Computed values

Within PET-OMat-S (machine-learned potential), orthorhombic ordered W₀.₅Mo₀.₅C (Amm2) is found to have a cell volume per atom of 10 Å^3/atom.
orthorhombic Ca₃MgZn₃ (Imm2) was studied in HISS, where its cell volume per atom equals 27 Å^3/atom.
monoclinic C₁₄H₁₂Ag₂N₂O₄ (C2/c) was studied in r2SCAN+rVV10, where its cell volume per atom equals 10 Å^3/atom.
Within r2SCAN, cubic perovskite BaNbO₃ (Pm3̄m) is found to have a cell volume per atom of 14 Å^3/atom. Measurements on it find a volume of 13.18 Å³/atom (diffraction).
Cs2AuCdI (P4/nmm) (at 6 GPa) was studied in HSEsol+SOC, where its cell volume per atom equals 32 Å^3/atom.
Within r2SCAN+SOC, BaSrO2 (P-6m2) (3 + 3 superlattice) is found to have a cell volume per atom of 19 Å^3/atom.
orthorhombic RbSn₃Sb₃ (Pnma) was studied in HSE06, where its cell volume per atom equals 37 Å^3/atom.
Within HSE06, Mo3Rh2Co (P-6m2) (at 8 GPa) (remark: doubtful) is found to have a cell volume per atom of 14 Å^3/atom.
Within LDA, orthorhombic Cu₂Si (Cmcm) is found to have a cell volume per atom of 12 Å^3/atom.
triclinic C₁₂H₁₀Cl₂HgN₂ (P1̄) was studied in r2SCAN+rVV10, where its cell volume per atom equals 11 Å^3/atom.
cubic Ba₂ScHfO₆ (Fm3̄m) was studied in r2SCAN, where its cell volume per atom equals 15 Å^3/atom.
Within HSE06+D3, zinc-blende BeTe is found to have a cell volume per atom of 21 Å^3/atom.
Within r2SCAN+rVV10, orthorhombic Rb₂MnVS₄ (Fddd) is found to have a cell volume per atom of 27 Å^3/atom.
β-LiUO₂(AsO₄) was studied in r2SCAN, where its cell volume per atom equals 14 Å^3/atom.
Within r2SCAN+D4, rhombohedral SrGaB₂O₆ (R3̄) (biaxial ε∥ = -1%, (0001) plane) is found to have a cell volume per atom of 11 Å^3/atom.
triclinic C₂₁H₂₈N₂O₆ (P1) was studied in r2SCAN+rVV10, where its cell volume per atom equals 8 Å^3/atom.
Pr4Te3Se (R-3m) was studied in r2SCAN, where its cell volume per atom equals 32 Å^3/atom.
Within r2SCAN, monoclinic Pb₂Hf₂ZrO₈ (C2/m) (at a pressure of 5 GPa) is found to have a cell volume per atom of 15 Å^3/atom.
Within mBEEF, SrInSnH (P3m1) is found to have a cell volume per atom of 25 Å^3/atom.
monoclinic Ga₂Sn₄BiAs (C2) was studied in PET-OMat-S (machine-learned potential), where its cell volume per atom equals 33 Å^3/atom.
Within r2SCAN+rVV10, CsHf11Bi3 (P-3m1) is found to have a cell volume per atom of 26 Å^3/atom.
SrRu2O6 (P-31m) (-1.5% biaxial strain in the (0001) plane) was studied in PBEsol, where its cell volume per atom equals 13 Å^3/atom.
Within r2SCAN+U, tetragonal ZnCrAsO₆ (P4₂nm) is found to have a cell volume per atom of 10 Å^3/atom.
orthorhombic ordered In₀.₂₅Al₀.₇₅P₀.₇₅Sb₀.₂₅ (Pmm2) (under uniaxial strain of +1% in the [001] direction) was studied in MACE-MPA-0 (machine-learned potential), where its cell volume per atom equals 24 Å^3/atom.